Computed values

Formula & Symmetry & System & observed & Theory & Atomic volume [Å^3/atom] \\
\hline
Ir$_{3}$La$_{8}$SeTe$_{4}$ & R$\bar{3}$m, no. 166 & - & - & r2SCAN+rVV10 & 31 \\
IK$_{3}$O$_{5}$ & P4/nmm, no. 129 & - & IK3O5 (P4/ncc): volume = 17.67 Å³/atom (diffraction) & r2SCAN meta-GGA & 18 \\
Al$_{6}$Cu$_{2}$Pt & Immm, no. 71 & - & - & r2SCAN meta-GGA & 16 \\
CuPuSe$_{3}$Tl & Cmcm, no. 63 & - & - & r2SCAN+rVV10 & 26 \\
BMo$_{3}$ & P2/m, no. 10 & - & - & r2SCAN meta-GGA & 13 \\
CeAuCd & P-62m & - & volume = 24.18 Å³/atom (diffraction) & r2SCAN meta-GGA & 25 \\
Br$_{4}$Cl$_{2}$ThTl$_{2}$ & C2/m, no. 12 & - & - & r2SCAN+rVV10 & 33 \\
CrNi$_{2}$S$_{4}$ & Imma, no. 74 & - & - & r2SCAN+rVV10 & 16 \\
GeIn$_{2}$Ni$_{3}$ & P6/mmm, no. 191 & - & - & HSE06 hybrid DFT & 16 \\
Ba$_{24}$I$_{29}$LiSb$_{6}$ & C2/m, no. 12 & - & - & HSEsol & 50 \\
ordered Ta$_{0.5}$Nb$_{0.5}$S$_{0.5}$Se$_{1.5}$ & P$\bar{3}$m1, no. 164 & under 8 GPa & - & DFT-LDA & 18 \\
Au$_{5}$In$_{2}$Pd$_{5}$ & C2/m, no. 12 & - & - & r2SCAN meta-GGA & 17 \\